1. Hf2CoNi (Fm-3m): r²SCAN energy above hull 83 meV/atom, cohesive energy 5.90 eV/atom, states at Fermi level 0.70 per eV per atom, unenhanced Sommerfeld coefficient 6.60 mJ/(mol K²), density 12.44 g/cm³, formation energy with spin-orbit coupling -0.383 eV/atom
2. YPd4 (Imma): r²SCAN energy above hull 36 meV/atom, cohesive energy 4.78 eV/atom, states at Fermi level 0.51 per eV per atom, unenhanced Sommerfeld coefficient 6.05 mJ/(mol K²), density 10.06 g/cm³
3. RhNi4Cu4 (I4/mmm), (1 0 0) face, t_film = 7.6 Å: PBEsol+DMFT electronic heat capacity coefficient γ 88.065 mJ/(mol K²)
4. Ti6VRh5 (Cmmm): PBEsol+DMFT electronic heat capacity coefficient γ 26.46 mJ/(mol K²)
5. Li3In2Se4F (Cm): PET-MAD, harmonic, at constant volume, on a structure that the potential relaxed and DFT didn't harmonic heat capacity at 298 K by a learned potential 225 J/(mol K)
6. Ge (P43212): GGA-PBEsol lowest optical phonon at the zone centre (negative if imaginary) 49.99 cm⁻¹, mean linear thermal expansion coefficient at 300 K 6.498 10⁻⁶/K, mean Grüneisen parameter at 300 K 0.591, heat capacity at constant pressure at 300 K 23.50 J/(mol K), entropy at 298.15 K 34.86 J/(mol K); vs observed: Ge (Fd-3m): Grüneisen parameter 0.72 (298 K); Ge (diamond cubic, Fd-3m): linear thermal expansion coefficient 5.7 10⁻⁶/K (298 K); Ge (diamond, Fd-3m): heat capacity 22.5 J/(mol K) (273 to 373 K); Ge (phase not stated): standard entropy 7.432 cal/(mol K) (298 K, crystalline)
7. NbCu3 (Cmcm): r2SCAN, quasi-harmonic to first order, at constant pressure, with the electrons' part, if any heat capacity at constant pressure at 300 K by r2SCAN 97.2 J/(mol K)
8. ZrAg2Zn (F-43m): r²SCAN energy above hull 80 meV/atom, cohesive energy 3.32 eV/atom, states at Fermi level 0.39 per eV per atom, unenhanced Sommerfeld coefficient 3.68 mJ/(mol K²), density 8.85 g/cm³
9. KLiTmF5 (P2_1/c): r²SCAN vibrational entropy (50 K) 14.4 J/(mol K), vibrational entropy (100 K) 52.8 J/(mol K), vibrational entropy (200 K) 132.8 J/(mol K), vibrational entropy (298 K) 196.0 J/(mol K), vibrational entropy (600 K) 324.0 J/(mol K), vibrational entropy (1000 K) 423.2 J/(mol K)
10. Mn3NiIr12 (P4/mmm): r²SCAN energy above hull 43 meV/atom, cohesive energy 6.39 eV/atom, states at Fermi level 0.90 per eV per atom, unenhanced Sommerfeld coefficient 34.1 mJ/(mol K²), density 19 g/cm³, formation energy with spin-orbit coupling -0.164 eV/atom
11. Ti6C3P (P2_1/m): r²SCAN energy above hull 103 meV/atom, cohesive energy 6.36 eV/atom, states at Fermi level 0.41 per eV per atom, unenhanced Sommerfeld coefficient 9.7 mJ/(mol K²), density 4.73 g/cm³
12. La3Mg3Pd2Au (P-62m): r²SCAN energy above hull 0.0 meV/atom, cohesive energy 3.85 eV/atom, states at Fermi level 0.67 per eV per atom, unenhanced Sommerfeld coefficient 14.22 mJ/(mol K²), density 6.80 g/cm³, formation energy with spin-orbit coupling -0.684 eV/atom
13. gamma-copper(I) iodide (CuI) (F-43m), at 0.5 gigapascals: DFT-LDA mean linear thermal expansion coefficient at 300 K 10.66 10⁻⁶/K, mean Grüneisen parameter at 300 K 1.181, heat capacity at constant pressure at 300 K 48.88 J/(mol K), entropy at 298.15 K 85.60 J/(mol K); vs observed: CuI (F-43m) at ambient pressure: linear thermal expansion coefficient 19.2 10⁻⁶/K; CuI (sphalerite, F-43m) at ambient pressure: heat capacity 52.6 J/(mol K); CuI (zincblende, F-43m) at ambient pressure: standard entropy 96.6 J/(mol K)
14. Ti2AlN MAX phase, biaxially strained by -1.5% in the (11-20) plane: PBEsol+DMFT electronic heat capacity coefficient γ 5.544 mJ/(mol K²); vs observed: unstrained Ti2AlN (MAX phase, P63/mmc): Sommerfeld coefficient 5.92 mJ/(mol K²) (low-temperature heat capacity)
15. La6Au5In (Immm): r²SCAN energy above hull 65 meV/atom, cohesive energy 4.39 eV/atom, states at Fermi level 0.72 per eV per atom, unenhanced Sommerfeld coefficient 20.4 mJ/(mol K²), density 9.75 g/cm³, formation energy with spin-orbit coupling -0.810 eV/atom
16. Ca6RuO8 (Fm-3m): r²SCAN vibrational entropy (50 K) 9 J/(mol K), vibrational entropy (100 K) 52 J/(mol K), vibrational entropy (200 K) 176 J/(mol K), vibrational entropy (298 K) 286 J/(mol K), vibrational entropy (600 K) 520 J/(mol K), vibrational entropy (1000 K) 705 J/(mol K)
17. GaSnO(BO3) (Pnma): r2SCAN, harmonic ratio of the lowest phonon gap's upper edge to its lower (1 if there is no gap) by r2SCAN 1.05, zero-point energy by r2SCAN 86.9 meV per atom, vibrational entropy at 298 K by r2SCAN 121.8 J/(mol K)
18. Ir3Se8 (R-3): GGA-PBEsol mean linear thermal expansion coefficient at 300 K 7.367 10⁻⁶/K, mean Grüneisen parameter at 300 K 1.006, heat capacity at constant pressure at 300 K 262.8 J/(mol K), entropy at 298.15 K 367.0 J/(mol K)
19. SrCu3Ge2 (C2/m): r²SCAN energy above hull 56 meV/atom, cohesive energy 3.82 eV/atom, states at Fermi level 0.41 per eV per atom, unenhanced Sommerfeld coefficient 5.76 mJ/(mol K²), density 6.63 g/cm³
20. Ag2AlCr2S6 (C2/m): r²SCAN energy above hull 87 meV/atom, cohesive energy 3.85 eV/atom, states at Fermi level 0.08 per eV per atom, unenhanced Sommerfeld coefficient 2.0 mJ/(mol K²), density 4.00 g/cm³
21. Zr5Te4 (I4/m): a learned potential, harmonic, on a structure that the potential relaxed and DFT didn't ratio of the lowest phonon gap's upper edge to its lower (1 if there is no gap) by a learned potential 1, zero-point energy by a learned potential 27.3 meV per atom, vibrational entropy at 298 K by a learned potential 323.1 J/(mol K); vs observed: standard entropy 330 J/(mol K) (298.15 K, adiabatic calorimetry)
22. TaRh (Pmma): PBEsol+DMFT electronic heat capacity coefficient γ 4.434 mJ/(mol K²)
23. Ta2NbSe4S2 (P3m1): r2SCAN+rVV10 energy above hull 37 meV/atom, cohesive energy 5.51 eV/atom, states at Fermi level 0.46 per eV per atom, unenhanced Sommerfeld coefficient 9.81 mJ/(mol K²), density 6.98 g/cm³, formation energy with spin-orbit coupling -1.017 eV/atom
24. Pd6AgAu3In2 (Cm): PBEsol+DMFT electronic heat capacity coefficient γ 6.97 mJ/(mol K²)
25. NbAl5 (P6_322): PBEsol+DMFT electronic heat capacity coefficient γ 12.726 mJ/(mol K²)
26. a-In0.63Sn0.23Si0.08W0.06O1.74: r2SCAN+rVV10 (remark: a learned potential made the glass) vibrational entropy at 300 K 2.54 k_B per atom, zero-point energy 67.2 meV/atom
27. YRh2B2 (I4/mmm): r²SCAN energy above hull 39 meV/atom, cohesive energy 6.22 eV/atom, states at Fermi level 0.25 per eV per atom, unenhanced Sommerfeld coefficient 2.95 mJ/(mol K²), density 7.65 g/cm³
28. Pd2AgAu (R3m): r²SCAN energy above hull 55 meV/atom, cohesive energy 3.67 eV/atom, states at Fermi level 0.70 per eV per atom, unenhanced Sommerfeld coefficient 6.60 mJ/(mol K²), density 13.35 g/cm³, formation energy with spin-orbit coupling -0.054 eV/atom
29. chromium phosphide (CrP) (P-6m2): r²SCAN energy above hull 180 meV/atom, cohesive energy 3.83 eV/atom, states at Fermi level 0.47 per eV per atom, unenhanced Sommerfeld coefficient 2.20 mJ/(mol K²), density 5.70 g/cm³; vs observed: CrP (Pnma): density 5.49 g/cm³ (theoretical density)
30. ThNpS2 (R-3m): r²SCAN energy above hull 0.0 meV/atom, cohesive energy 6.11 eV/atom, states at Fermi level 0.61 per eV per atom, unenhanced Sommerfeld coefficient 5.80 mJ/(mol K²), density 9.70 g/cm³, formation energy with spin-orbit coupling -2.011 eV/atom
31. LaYMg6 (R-3m): r²SCAN energy above hull 4 meV/atom, cohesive energy 2.41 eV/atom, states at Fermi level 0.47 per eV per atom, unenhanced Sommerfeld coefficient 8.88 mJ/(mol K²), density 3.05 g/cm³
32. CrSbBi (C2/m): PBEsol+DMFT electronic heat capacity coefficient γ 6.855 mJ/(mol K²)